Calculated properties

Task: estimate the r²SCAN result for potassium bismuth sulfide (R3̄m, rhombohedral) (remark: without LO-TO splitting).
Answer: top optical phonon 254 cm-1

Q: What does r²SCAN give for Ni4CdSi (P4/mmm)?
A: The net moment is 0.00 μB/atom.

Q: What does r2SCAN+rVV10 give for the sodium barium bismuth antimonide Na₃Ba₃Bi₂Sb (P6̄2m, hexagonal)?
A: The hole mass in the heaviest direction is 0.88 mₑ, the holes' distance to the next band at their edge is 0.32 eV, the electrons' least distance to the next band, among the states near their edge is 0.13 eV, the holes' least distance to the next band, among the states near their edge is 0.22 eV, the mean mass of the heavier carrier is 0.37 mₑ and the contrast between the electrons' and the holes' directions is 1.8.

Task: estimate the r²SCAN result for Hf2Si2AsSe (P4/nmm) (no spin).
Answer: density 8.78 g/cm³, cohesive energy 5.50 eV/atom and states at Fermi level 0.204 per eV per atom

Task: estimate the r²SCAN result for layered perovskite Rb₂NiF₄.
Answer: largest atomic moment 1.69 μB, magnetisation 0.00 T and lead of parallel spins over the best other order -70 meV per magnetic atom

Q: What does BEEF-vdW against the same mixture give for the Li-Pt-Cu compound LiPt₂Cu (R3̄m, rhombohedral) (compare: mixture)?
A: The energy in BEEF-vdW above the mixture of its competing phases is 42 meV per atom.

Task: estimate the WC result for TaSiC₂ (P3m1, trigonal).
Answer: density of states within about 0.2 eV of the Fermi level 0.515 states/eV per atom and mean Fermi velocity 3.188 10⁵ m/s

Task: estimate the GGA-PBE result for Ta₅Ge₂C₃ (R3̄m, rhombohedral).
Answer: density 13.19 g/cm³, energy above competing phases 25 meV/atom, cohesive energy 7.67 eV/atom and states at Fermi level 0.42 per eV per atom

Q: What does r²SCAN give for the hafnium molybdenum boride Hf₂MoB₂ (P4/mbm, tetragonal)?
A: The density is 11.84 g/cm³, the cohesive energy is 6.81 eV/atom and the states at Fermi level is 0.452 per eV per atom.

Q: What does r2SCAN+rVV10 give for RuPo₂ (P3̄1m, trigonal)?
A: The volume is 25.9 Å³/atom.

Task: estimate the GGA-PBEsol result for hcp osmium (at 4.5 gigapascals).
Answer: resistivity times mean free path, ρλ (in the basal plane) 6.329 10⁻¹⁶ Ω m² and resistivity times mean free path, ρλ (along c) 4.285 10⁻¹⁶ Ω m²

Q: What does r2SCAN+rVV10 give for cubic GeTe (Fm-3m)?
A: The energy of formation is -0.02 eV/atom.
Experiment gives GeTe (R3m) a formation enthalpy of -49.5 kJ/mol (powder, 298 K).

Task: estimate the PET-OMAD-S+D3(BJ) (machine-learned potential) result for a 2D slab of WMoS₂Se₂ (Cm, monoclinic) (2L).
Answer: cleavage energy 0.92 J/m2

Q: What does GGA-PBEsol give for Ti₃ON (R3m, rhombohedral)?
A: The logarithmic mean energy of the phonons that couple is 29.7 meV, the London penetration depth without defects is 60 nm, the coherence length without defects is 46 nm, the spread of the superconducting gap over the Fermi surface is 59 % and the product of λ and the phonons' mean square energy is 864 meV².

Task: estimate the r2SCAN+rVV10 result for the K-Na-Bi compound K₂Na₁₃Bi₅ (I4/mmm, tetragonal).
Answer: net moment 0.00 μB/atom

Q: What does r2SCAN+D4 give for scandium oxyhydroxide (P6₃mc, hexagonal) (spin-unpolarized)?
A: The theoretical band gap is 5.11 eV.

Q: What does r²SCAN give for CeMo₂Si₂C (P4/mmm, tetragonal)?
A: The net moment is 0.00 μB/atom.

Q: What does PET-OMAD, anharmonic (SCPH), on a structure that the potential relaxed and DFT didn't give for Na₂Ag₃Sb₅Te₁₀ (C2/m, monoclinic) (temperature: 600)?
A: The lowest static frequency in the superlattice at 600 K by SCPH in a learned potential is 18 cm⁻¹, the static frequency of the softest mode that doubles the cell at 600 K by SCPH in a learned potential is 18 cm⁻¹, the static frequency of the lowest optical mode at Γ at 600 K by SCPH in a learned potential is 25 cm⁻¹, the anharmonicity σ, with zero-point motion, at 600 K by SCPH in a learned potential is 0.50, the volume at 600 K by SCPH in a learned potential is 29.45 Å³ per atom and the vibrational free energy at 600 K by SCPH in a learned potential is -253.4 meV per atom.

Task: estimate the HSE result for trigonal lanthanum scandium borate.
Answer: theoretical band gap 6.38 eV

Task: estimate the r2SCAN+rVV10 result for the calcium iridium germanide CaIr₂Ge₂ (I4/mmm, tetragonal).
Answer: volume 17.7 Å³/atom

Task: estimate the DFT-LDA result for Ti₂VCN₂ (I4mm, tetragonal) (lattice parameters set to Ti₂HfCN₂ values).
Answer: density of states within about 0.2 eV of the Fermi level 0.507 states/eV per atom

Task: estimate the PET-OMAD-S (machine-learned potential) result for Ti2CuAl (P4/mmm).
Answer: volume 14.7 Å³/atom

Task: estimate the GGA-PBE result for the lanthanum osmium iridium boride La₂Os₂Ir₃B₄ (Fmmm, orthorhombic).
Answer: density 13.15 g/cm³, energy above competing phases 31 meV/atom, cohesive energy 7.15 eV/atom and states at Fermi level 0.61 per eV per atom

Q: What does PET-OMAD-S (machine-learned potential) give for CaF2-type platinum dialuminide ((110) in-plane biaxial strain of +4.5%, no out-of-plane cell relaxation) (remark: without LO-TO splitting)?
A: The top optical phonon is 252 cm-1.

Task: estimate the PBEsol+DMFT at 600 K, paramagnetic result for Mg2NiO2(BO3) (Pbam) (double counting: following, kelvin: 600).
Answer: gap of the paramagnet by DMFT 0.0 eV, paramagnet's largest lasting local moment along one axis by DMFT 1.0 μB and largest instantaneous local moment along one axis by DMFT 1.36 μB

Task: estimate the r2SCAN+rVV10 result for Cs2LiSbCl6 (Fm-3m).
Answer: net moment 0.00 μB/atom

Task: estimate the GGA-PBE result for the strontium iron phosphide SrFe₂P₂ (I4/mmm, tetragonal).
Answer: density 5.24 g/cm³, energy above competing phases -120 meV/atom, cohesive energy 4.53 eV/atom and states at Fermi level 0.51 per eV per atom

Task: estimate the r²SCAN result for CsAcHg4 (P6/mmm).
Answer: net moment 0.00 μB/atom

Task: estimate the GGA-PBE result for the Dy-Pt-Au-In compound Dy₂PtAu₃In₂ (R3m, rhombohedral).
Answer: density 13.22 g/cm³ and states at Fermi level 0.47 per eV per atom

Q: What does r²SCAN give for BeSiP₂ (Pna2₁, orthorhombic)?
A: The density is 2.46 g/cm³, the energy above competing phases is 13 meV/atom and the cohesive energy is 4.25 eV/atom.

Task: estimate the r²SCAN result for the Mg-Ru-Cu-Ga compound MgRuCuGa (F4̄3m, cubic).
Answer: volume 13.8 Å³/atom

Q: What does DFT-LDA give for Zr₁₀SiAsSb₆ (P3̄1m, trigonal) (uniaxial strain ε = +2% along [0001])?
A: The volume is 20.4 Å³/atom.